DFT results

Calculations on VNi8 [I4/mmm] with r2SCAN yield a bulk elastic modulus of 226 GPa. Calculations on Sc7HfO4N4 [P4/mmm, no. 123] with PBEsol yield a bulk elastic modulus of 216 GPa. Calculations on InSn2Sb [Pmma, no. 51] with r2SCAN+rVV10 yield a bulk elastic modulus of 42 GPa. Calculations on Zn2PdO4 [Imma] with r2SCAN yield a bulk elastic modulus of 169 GPa. With r2SCAN+rVV10, we obtain for ZnIn2SnAs4 [I-42m, no. 121] a bulk elastic modulus of 62 GPa. Calculations on wurtzite GaN [P63mc] with PET-OMAD-S (machine-learned potential) yield a bulk elastic modulus of 182 GPa. As measured, it has a bulk modulus of 210 GPa (wurtzite, Brillouin scattering). With r2SCAN, we obtain for ZrV4Ru5 [P4/mmm, no. 123] a bulk elastic modulus of 231 GPa. With r2SCAN, we obtain for Cd2(AsO4)F [C2/c] a bulk elastic modulus of 94 GPa. With r2SCAN, we obtain for TiMoIr6 [P4/mmm, no. 123] a bulk elastic modulus of 342 GPa. Calculations on La3Ir2Pt2Ge4 [Immm, no. 71] with r2SCAN yield a bulk elastic modulus of 128 GPa. Calculations on PtCo3Si4 [R3] with PBEsol yield a bulk elastic modulus of 234 GPa. With r2SCAN+U, we obtain for La3MoO6 [R-3, no. 148] a bulk elastic modulus of 124 GPa. Calculations on GaGeSe [P63mc] with r2SCAN+rVV10 yield a bulk elastic modulus of 38 GPa. With r2SCAN, we obtain for SrAuCuGe2 [I-4m2, no. 119] a bulk elastic modulus of 80 GPa. Calculations on LiCu2O3 [Cc, no. 9] with r2SCAN yield a bulk elastic modulus of 92 GPa. With r2SCAN, we obtain for Ca2SnO4 [Pbam] a bulk elastic modulus of 132 GPa. In experiments on it, the bulk modulus is 125 GPa (orthorhombic Pb2PtO4-type, 300 K, high-pressure synchrotron powder XRD). Calculations on Sr2PdCuP2 [P-6m2, no. 187] with r2SCAN yield a bulk elastic modulus of 76 GPa. Calculations on Ru3Ge2 [P-3m1, no. 164] with PET-MAD-S 1.6 (machine-learned potential) yield a bulk elastic modulus of 170 GPa. With r2SCAN, we obtain for Tm3Cu4Ge4 [Immm, no. 71] a bulk elastic modulus of 113 GPa. With r2SCAN, we obtain for laurionite-type Ba(OH)Cl a bulk elastic modulus of 42 GPa. With SevenNet-l3i5 (machine-learned potential), we obtain for Ba2Mg2TeSe3 [Pm, no. 6] a bulk elastic modulus of 32 GPa. Calculations on AgCd2InSe4 [I-42m, no. 121] with r2SCAN+rVV10 yield a bulk elastic modulus of 54 GPa. Calculations on Ca2SiS4 [Ama2, no. 40] with r2SCAN yield a bulk elastic modulus of 42 GPa. With r2SCAN+rVV10, we obtain for Sr2Ga2Ge2O [P6_3/mmc, no. 194] a bulk elastic modulus of 63 GPa. Calculations on CaCu5-type YNi5 with r2SCAN yield a bulk elastic modulus of 164 GPa. With r2SCAN, we obtain for Ca3La2Rh2 [C2/m, no. 12] a bulk elastic modulus of 32 GPa. Calculations on FeTeCl7 [P1, no. 1] with r2SCAN+U+rVV10 yield a bulk elastic modulus of 12 GPa. With r2SCAN, we obtain for La2Cu4ZnGa3 [P-4m2] a bulk elastic modulus of 91 GPa. Calculations on La6AuSe5 [C2/m] with r2SCAN+rVV10 yield a bulk elastic modulus of 71 GPa. Calculations on HfSi5C6 [R3] with PET-OMAD-S (machine-learned potential) yield a bulk elastic modulus of 194 GPa. With r2SCAN+D4, we obtain for Li3SbTe3 [P213] a bulk elastic modulus of 16 GPa. With r2SCAN, we obtain for Ba3Zr2O7 [I4/mmm] a bulk elastic modulus of 130 GPa.